Computed values

## barium aluminum oxide (BaAl$_2$O$_4$) in P6$_3$22, No. 182
HSE06 results
V/N: 14.9 Å3/atom
expt.: volume 14.82 Å³/atom (diffraction)

## scandium aluminum nitride (ScAlN$_2$) in P$\bar{4}$m2, No. 115, under biaxial strain of -0.8% in the (001) plane
PBE results
V/N: 12.5 Å3/atom

## intermetallic PdAgSn$_2$ in P$\bar{3}$m1, No. 164
PET-OMat-S (machine-learned potential) results
V/N: 22.6 Å3/atom

## barium lead titanium oxide (BaPbTi$_2$O$_6$) in R3m, No. 160
r²SCAN results
V/N: 12.8 Å3/atom

## Nb6GaSn in Pm-3
r²SCAN results
V/N: 17.9 Å3/atom

## intermetallic TiMo$_3$ in Cmmm, No. 65
PBE results
V/N: 15.9 Å3/atom

## scandium iridium carbide (ScIr$_3$C) in Pm$\bar{3}$m, No. 221
r²SCAN results
V/N: 13.9 Å3/atom

## scandium carbide (Sc$_2$C) in P6$_3$mc, No. 186
r2SCAN+rVV10 results
V/N: 17.8 Å3/atom

## Fe2P in P-62m
PBE results
V/N: 11.1 Å3/atom
expt.: volume 11.42 Å³/atom (85 K, diffraction)

## calcium cadmium indium telluride (Ca$_4$Cd$_2$In$_2$Te) in I4/mmm, No. 139
PBE results
V/N: 28.7 Å3/atom

## LiSb$_2$Te in P4/mmm, No. 123
r2SCAN+rVV10 results
V/N: 25.8 Å3/atom

## Fe2VS4 in Fdd2
r2SCAN+rVV10 results
V/N: 16.5 Å3/atom

## Gd$_{15}$YO$_{20}$Se$_4$ in Pm, No. 6
r²SCAN results
V/N: 16.0 Å3/atom

## zinc-blende SiGe, under biaxial strain of -0.8% in the (001) plane
Tersoff (force field) results
V/N: 21.1 Å3/atom

## antifluorite Na2S in Fm-3m
LDA results
V/N: 21.8 Å3/atom
expt.: volume 23.39 Å³/atom (diffraction)

## sodium nickel cobalt oxide (NaNi$_2$CoO$_6$) in C2/m, No. 12
r2SCAN+rVV10 results
V/N: 9.7 Å3/atom